Computed values

| Crystal | Space group | System | Method | Remark | Result | experiment |
|---|---|---|---|---|---|---|
| WOBr₄ | I4 | - | an independent-particle absorption spectrum (r2SCAN+rVV10, shifted to HSE06's gap) | - | birefringence at 589 nm 1.301; n(589 nm) 3.56; theoretical absorption onset offset E_onset − E_g 0.00 eV | - |
| GaAs (dopant: Be, doping density: 10^18.85/cm³, growth: 800 °C at anion share 0.52) | - | - | VASP (PBEsol) | - | log₁₀(p/cm⁻³) 18.85; common logarithm of the compensating charge per cubic centimetre 13.82; log10 of the solubility limit in cm⁻³ 20.71; thermodynamic supersaturation -0.865 eV | - |
| IrHfGe | P6̄2m | - | PBEsol | - | crystal density 15.20 g cm⁻³; density of states at the Fermi level 0.62 per eV per atom | - |
| ZnNaAs | P4/nmm | - | PBEsol | without LO-TO splitting | highest-frequency Γ mode without LO–TO splitting 226 1/cm | - |
| α-cristobalite SiO₂ | P4₁2₁2 | - | PBE | - | heat of formation -2.8 eV atom⁻¹ | formation enthalpy = -908.3 kJ/mol, or -3.138 eV/atom (298 K) |
| Hg₆PF₉Te₄ | P3m1 | - | r2SCAN with independent particles and HSE06's gap, where absorption reaches 1 per μm | by direct transitions alone, 0.15 eV above the indirect gap | photon energy at which the absorption coefficient reaches 1 μm⁻¹ 3.07 eV | - |
| 3R-NbS₂ | - | nanosheet, 3 ML | rev-vdW-DF2 | - | cleaving energy 0.4 J m⁻² | - |
| PtLi₂Si | F4̄3m | - | r²SCAN | - | net magnetic moment μ 0.0 μB per atom | - |
| cubic ZnSe | - | - | GW (G0W0 from PBE) | - | theoretical energy gap 2.1 eV | band gap = 2.7 eV (bulk) |
| MoTaC₂ | P6₃/mmc | - | PBE | - | crystal density 11.31 g cm⁻³; ΔE vs. competing phases 215 meV per atom; cohesive energy (E_coh) 7.69 eV atom⁻¹; density of states at the Fermi level 0.49 per eV per atom | - |
| Co₂NiLi₆O₆F₃ | P2₁/c | - | derived from harmonic phonons (r2SCAN+U, with PBEsol+U's Born charges) | - | harmonic C_V per unit volume at 298 K from r2SCAN with a Hubbard U correction 3.82 MJ/(m³·K) | - |
| Li₃As | Fm3̄m | - | r2SCANh | - | theoretical direct band gap 3.535 eV | - |
| Sn₂GeSe₆ | C2/m | nanosheet, 1 layer thick | PBE+D3(BJ) | - | cleaving energy 0.4 J m⁻² | - |
| CuBrCl₈ | P1 | - | PBE | - | theoretical smallest direct gap 0.30 eV | - |
| Li5Zn2 | R-3m | - | PET-OMat-S (machine-learned potential) | - | volume 16 Å^3/atom | - |
| Ge₂SiC | P4̄m2 | [001] axis strained uniaxially by -3% | LDA | - | N(E) within ~0.2 eV of E_F 0.053 states/eV per atom | - |
| BP | - | germanium-for-boron substitution (GeB) in a sheet, 1/16 substitution | optB86b-vdW | - | highest spin magnetic moment among all atomic sites 0.097 μ_B | - |
| PbCdSe2 | R-3m | - | r2SCAN+rVV10 | - | crystal density 7.73 g cm⁻³; ΔE vs. competing phases 36 meV per atom; cohesive energy (E_coh) 3.12 eV atom⁻¹ | - |
| Al(N3)3 | R32 | - | r²SCAN | - | crystal density 1.82 g cm⁻³; ΔE vs. competing phases 599 meV per atom; cohesive energy (E_coh) 4.41 eV atom⁻¹ | - |
| LuRbOF₂ | Pmma | nonmagnetic calculation | r2SCAN+rVV10 | - | crystal density 6.32 g cm⁻³; cohesive energy (E_coh) 5.60 eV atom⁻¹ | - |
| BaTiPt4 | F-43m | - | PET-OMat-S (machine-learned potential) | - | lowest zone-center optical phonon frequency (negative if imaginary) -82.02 1/cm | - |
| ThFr₂I₄Br₂ | I4/mmm | - | r2SCAN+rVV10 | - | crystal density 5.50 g cm⁻³; ΔE vs. competing phases 4 meV per atom | - |
| FeF₃ | Cmmm | - | r2SCAN+U | - | crystal density 3.03 g cm⁻³; ΔE vs. competing phases 46 meV per atom | FeF3 (hexagonal): density = 3.52 g/cm³ |
| Pb2Si2Ge3C | Fmm2 | - | r²SCAN | doubtful: it includes the strain energy of another functional's geometry | formation energy referenced to the P4̄m2 phases of PbSiGe₂ and PbSiC₂ 105.8 meV per atom | - |
| rhombohedral GeTe | - | - | r²SCAN | - | electron effective mass 0.19 m_0 | - |
| SbSeBr | Pnma | - | HSE06 | - | theoretical energy gap 2.1 eV | band gap = 1.92 eV (single crystal, photoconductivity spectrum) |
| AlLiAsCl₇ | P6₃mc | - | r²SCAN | - | heat of formation -1.4 eV atom⁻¹ | - |
| ScGa2AlN4 | P-4m2 | - | PBEsol | - | static refractive index n(0) averaged over directions 2.443; birefringence Δn (n_e − n_o) 0.012 | - |
| zircon ThGeO₄ | - | - | HSE06 | - | theoretical energy gap 5.8 eV | - |
| MnIF₇ | P4/nmm | - | r²SCAN | - | largest atomic magnetic moment 4.30 μ_B; μ_0M_s 0.00 T; min(E_non-FM) − E_FM -18.2 meV per magnetic atom | - |
| ScGeO₂N | C2/m | (001) face | HSE06, with the vacuum from r2SCAN | - | surface HSE06 ionization potential 7.33 eV; surface electron affinity (EA) from the HSE06 hybrid functional 2.66 eV | - |
| MgGeN₂ | R3m | - | PBEsol | - | lowest zone-center optical phonon frequency (negative if imaginary) 152.3 1/cm | - |